Calculated properties

half-Heusler CoHfSb by optB86b-vdW => polycrystalline shear modulus G 85.2 GPa, Young's modulus (isotropic average) 215 GPa, polycrystalline Poisson's ratio ν 0.261, elastic stiffness constant C11 287 GPa, elastic stiffness constant C12 81.0 GPa, elastic stiffness constant C13 81.0 GPa [measured: Young's modulus = 192 GPa (half-Heusler, polycrystal, spark plasma sintered, PEM)]
perovskite potassium zinc trifluoride [Pm-3m] by DFT (PBEsol) => polycrystalline shear modulus G 36.5 GPa, Young's modulus (isotropic average) 95.0 GPa, polycrystalline Poisson's ratio ν 0.302, elastic stiffness constant C11 136 GPa, elastic stiffness constant C12 52.0 GPa, elastic stiffness constant C13 52.0 GPa [measured: shear modulus = 39.2 GPa (Voigt average of measured elastic constants), Poisson's ratio = 0.289 (perovskite, 295 K, Hill average of measured single-crystal constants, ultrasonic pulse), C11 = 134.5 GPa, C12 = 52.7 GPa]